Simulation summary

Na$_{4}$CoTeO$_{6}$ (P2/c), at 600 K / r2SCAN+U / lattice component of thermal conductivity (κ$_{l}$) 1.8 W/m·K / lattice contribution to thermal conductivity in the isotopically pure limit 1.8 W/m·K / κ$_{lat}$ (grain size 100 nm) 1.6 W/m·K / lattice contribution to the thermal diffusivity 0.54 mm²/s / C$_{V}$ 3.36 MJ/(m³ K) / heat-capacity-weighted anharmonic linewidth-to-frequency ratio in percent 6.5
gamma-calcium metaphosphate / DFT-r2SCAN (remark: signs depend on the cell's orientation) / piezoelectric strain coefficient d$_{31}$ -2.1 pC/N / piezoelectric strain coefficient d$_{32}$ 2.1 pC/N / piezoelectric strain coefficient d$_{33}$ 0.0 pC/N / piezoelectric strain coefficient d$_{35}$ 2.1 pC/N
C$_{10}$H$_{12}$O$_{2}$S$_{4}$W (P$\bar{1}$) / r2SCAN+rVV10 / electron band mass 7.30 mₑ
MnGaB (Cmmm) / DFT-r2SCAN (remark: metallic, and in good metals electrons carry most of the heat) / B/G 1.34 / speed of sound (longitudinal) 6.20 km/s / S-wave velocity V$_{S}$ 3.79 km/s / Debye sound velocity v$_{D}$ 4.19 km/s / T$_{Debye}$ 549 K / minimum phonon thermal conductivity 1.5 W/m·K
Sr$_{2}$Ir$_{2}$Ga (C2/c) / DFT-r2SCAN / mean Bader atomic volume of strontium 19.0 Å³ / mean Bader atomic volume of iridium 29.1 Å³ / mean Bader atomic volume of gallium 19.1 Å³
Sc$_{2}$Si (Pnma) / DFT-r2SCAN / bulk modulus B 84 GPa
Rb$_{2}$Zn$_{3}$PdF$_{12}$ (R$\bar{3}$m) / DFT-r2SCAN / calculated bandgap 1.10 eV
Cs$_{2}$Se$_{3}$S$_{2}$ (C2/m) / r2SCAN+rVV10 / PDOS(E$_{F}$) of selenium 4p orbitals per eV per atom of Se 0.089 / PDOS(E$_{F}$) of sulfur 3p orbitals per eV per atom of S 0.048
Zn$_{2}$InPN$_{4}$ (Pmn2$_{1}$) / DFT-r2SCAN / bulk modulus B 180 GPa
(131)-oriented CuMg$_{5}$O$_{6}$ surface (C2/m), terminated by CuMg$_{5}$O$_{6}$ over CuMg$_{5}$O$_{6}$ / DFT-r2SCAN / lowest empty surface level below the bottom of the conduction band 0.31 eV / directionally averaged tensile surface stress 4.8 N/m
LaPdSi$_{3}$ (P2/m) / DFT-r2SCAN / average interband dielectric loss factor ε″ over the 800–2500 nm band 27
Cs$_{3}$Mg$_{2}$Cl$_{7}$ (I4/mmm) / DFT-r2SCAN / formation enthalpy -2.27 eV per atom
bismuth tantalate (BiTaO$_{4}$) (P$\bar{1}$), Ce at the Ta position (site 1 of 2), 1 in 4 / DD-PBE0 (remark: doubtful: the run may have ended in a false, metastable or unconverged electronic or spin state) / calculated largest energy gap near the Fermi level 2.226 eV / calculated ε(lowest unoccupied) − ε(highest occupied) 0.000 eV / total magnetization of the cell 0.500 μ_B / largest atomic spin magnetic moment 0.124 μ_B [lab value: undoped BiTaO4 (P-1): band gap = 3.06 eV (powder, UV-vis diffuse reflectance)]
LaRh$_{2}$IrGa$_{4}$ (R$\bar{3}$m) / DFT-r2SCAN / CIELAB lightness 74 / CIE 1976 a* coordinate -3 / CIE b* 2 / C* (CIELAB color) 3
(001)-oriented Mg$_{2}$Y surface (I4$_{1}$/amd), 20.6 Å film / DFT (LDA) / electron work function 3.22 eV
YSc$_{3}$Te$_{2}$ (C2/m) / r2SCAN+rVV10 / volume 25.8 Å³/atom
PdAsS (P2$_{1}$3) / DFT-r2SCAN / calculated density 6.58 g/cm^3 / E$_{compound}$ − E$_{competing}$ phases -52 meV/atom / cohesive energy per atom 3.71 eV per atom / electronic DOS g(E$_{F}$) 0.48 per eV per atom
In2Se (Pnnm), at 4 GPa / DFT-r2SCAN / lattice parameter along the a axis 11.15 Å / lattice parameter b 14.90 Å / c 3.727 Å / calculated density 6.616 g/cm^3 / ⟨d$_{NN}$⟩ 2.762 Å / min. Se–1NN distance 2.714 Å [lab value: In2Se (phase not stated) at ambient pressure: density = 6.17 g/cm³]
Na$_{8}$CdSb$_{2}$O$_{10}$ (P$\bar{1}$) / DFT-HSE06 / calculated lowest direct bandgap 3.71 eV
CaY$_{3}$Cu$_{4}$ (R$\bar{3}$m) / DFT-r2SCAN / bulk modulus B 66 GPa
matlockite-type barium fluorochloride (P4/nmm), p-type transport / r2SCAN with spin–orbit coupling / peak thermoelectric power factor per relaxation time at 300 K 8.7 ×10¹⁰ W/(m K² s) / peak thermoelectric power factor per relaxation time at 600 K 21 ×10¹⁰ W/(m K² s) / peak thermoelectric power factor per relaxation time at 900 K 25 ×10¹⁰ W/(m K² s)
CuGaMoO5 (Pc) / DFT-r2SCAN / volume 13.5 Å³/atom
SrIr$_{2}$O$_{6}$ (P$\bar{3}$1m), +5.4% shear strain between [11-20] and [1-100] / BLYP / average DOS within approximately ±0.2 eV of the Fermi level 0.873 states/eV per atom / spin polarization around the Fermi energy 1.43 % / largest atomic spin magnetic moment 0.141 μ_B
Ti$_{4}$Co$_{5}$Al (P4/mmm) / DFT-r2SCAN / saturation magnetic polarisation J$_{s}$ 0.35 T / spin polarization of the density of states at the Fermi level 73 %